DFT results

compound; space group; experiment; theory; remark; result
quadruple perovskite Cu3Fe4LaO12; -; ordered moment = 4 μB (for Fe, 50 K, neutron powder diffraction); DFT (PBE); -; "maximum local moment m_max 2.49 μ_B; magnetization 0.65 T; magnitude of the spin polarisation of the Fermi-level density of states 32 %; lowest energy among non-FM spin configurations, referenced to FM 90 meV per magnetic atom"
Sm4Mg3Co2; P2/m; -; r2SCAN meta-GGA; "4f moments left out; the magnetic order is undecided"; "maximum local moment m_max 1.29 μ_B; magnetization 0.00 T; magnitude of the spin polarisation of the Fermi-level density of states 0.0 %; lowest energy among non-FM spin configurations, referenced to FM -3 meV per magnetic atom"
Co3MnO4; I4/mmm; -; r2SCAN+U; -; "maximum local moment m_max 4.19 μ_B; magnetization 0.00 T; lowest energy among non-FM spin configurations, referenced to FM -64 meV per magnetic atom"
Rb3Mn2Sb2F13; C2/m; -; r2SCAN+U; -; "maximum local moment m_max 4.23 μ_B; magnetization 0.00 T; lowest energy among non-FM spin configurations, referenced to FM -19 meV per magnetic atom"
SrFe2As2; I4/mmm; ordered moment = 0.94 μB (for Fe); r2SCAN meta-GGA; -; "maximum local moment m_max 2.86 μ_B; magnetization 0.00 T; magnitude of the spin polarisation of the Fermi-level density of states 0.0 %; lowest energy among non-FM spin configurations, referenced to FM -226 meV per magnetic atom"
CuKNiO3; C2/c; -; r2SCAN meta-GGA; -; "maximum local moment m_max 0.69 μ_B; magnetization 0.00 T; lowest energy among non-FM spin configurations, referenced to FM -8.4 meV per magnetic atom"
B4MnV; P-6m2; -; r2SCAN meta-GGA; -; "maximum local moment m_max 0.61 μ_B; magnetization 0.00 T; magnitude of the spin polarisation of the Fermi-level density of states 0.0 %; lowest energy among non-FM spin configurations, referenced to FM -9 meV per magnetic atom"
AuC3FeN3; P2_1/m; -; r2SCAN meta-GGA; -; "maximum local moment m_max 3.31 μ_B; magnetization 0.00 T; lowest energy among non-FM spin configurations, referenced to FM -53 meV per magnetic atom"
GeMnTe2; P4/mmm; -; r2SCAN+rVV10; -; "maximum local moment m_max 4.40 μ_B; magnetization 0.00 T; lowest energy among non-FM spin configurations, referenced to FM -76 meV per magnetic atom"
Co2FePd; Fm-3m; -; r2SCAN meta-GGA; -; "maximum local moment m_max 3.06 μ_B; magnetization 1.65 T; magnitude of the spin polarisation of the Fermi-level density of states 68 %; lowest energy among non-FM spin configurations, referenced to FM 198 meV per magnetic atom"
BaMn2Sn2; I4/mmm; -; r2SCAN meta-GGA; -; "maximum local moment m_max 4.15 μ_B; magnetization 0.00 T; magnitude of the spin polarisation of the Fermi-level density of states 0.0 %; lowest energy among non-FM spin configurations, referenced to FM -95 meV per magnetic atom"
BF7Mn2; C2; -; r2SCAN+U; -; "maximum local moment m_max 4.12 μ_B; magnetization 0.00 T; lowest energy among non-FM spin configurations, referenced to FM -17 meV per magnetic atom"
I6VY; R-3; -; r2SCAN+rVV10; -; "maximum local moment m_max 2.02 μ_B; magnetization 0.08 T; lowest energy among non-FM spin configurations, referenced to FM 5 meV per magnetic atom"
Cr3KO6; P2/m; -; r2SCAN+U; -; "maximum local moment m_max 2.16 μ_B; magnetization 0.64 T; magnitude of the spin polarisation of the Fermi-level density of states 100 %; lowest energy among non-FM spin configurations, referenced to FM 18 meV per magnetic atom"
ClF2Mo; Imma; -; r2SCAN meta-GGA; -; "maximum local moment m_max 1.64 μ_B; magnetization 0.00 T; lowest energy among non-FM spin configurations, referenced to FM -58 meV per magnetic atom"
BiMnO2(OH); Cc; -; BEEF-vdW; -; "maximum local moment m_max 4.01 μ_B; magnetization 0.00 T; lowest energy among non-FM spin configurations, referenced to FM -54 meV per magnetic atom"